Calculated properties

Cs2KTmF6 (cesium potassium thulium fluoride) (Fm-3m, No. 225); r2SCAN meta-GGA; volume: 20.5 Å³/atom
Cs3Rb3Se5Te (P31m, No. 157), 1/1 superlattice; PET-OMat-S+D3(BJ) (machine-learned potential); volume: 42.5 Å³/atom
intermetallic Zr4CuPd3Al4 (P2/m, No. 10); SevenNet-l3i5 (machine-learned potential); volume: 17.2 Å³/atom
intermetallic Y3Rh2Ag (P4/mmm, No. 123), biaxially strained by +1.5% in the (001) plane; WC; volume: 20.9 Å³/atom
Pt2S2Se4Ti (P3m1, No. 156); rVV10; volume: 21.6 Å³/atom
Sn3(PO4)2 (P21/c); r2SCAN meta-GGA; volume: 17.3 Å³/atom; vs lab value: volume 16.85 Å³/atom (diffraction)
MgCu2PbTe4 (I-42m); PET-OMat-S (machine-learned potential); volume: 31.5 Å³/atom
intermetallic Au5Cu (P4/mmm, No. 123); DFT (PBEsol); volume: 16.1 Å³/atom
Y3InO6 (yttrium indium oxide) (Ia-3, No. 206); HSE06 hybrid DFT; volume: 14.4 Å³/atom
O6PPdSr (P312, No. 149); r2SCAN meta-GGA; volume: 12.4 Å³/atom
Zr10Ir3Pt3 (P-62m); r2SCAN meta-GGA; volume: 19.6 Å³/atom
Ga4As2O9 (Pmc21); r2SCAN meta-GGA; volume: 12.2 Å³/atom
BaYSi2 (Cmcm); r2SCAN meta-GGA; volume: 27.1 Å³/atom
intermetallic Pd3Cu2 (R-3m, No. 166); DFT (PBEsol); volume: 13.4 Å³/atom
Ag4S2SeSn2Te3 (P1, No. 1); DFT (PBEsol); volume: 28.2 Å³/atom
intermetallic TiPt3Au2 (Cmmm, No. 65); BEEF-vdW; volume: 16.5 Å³/atom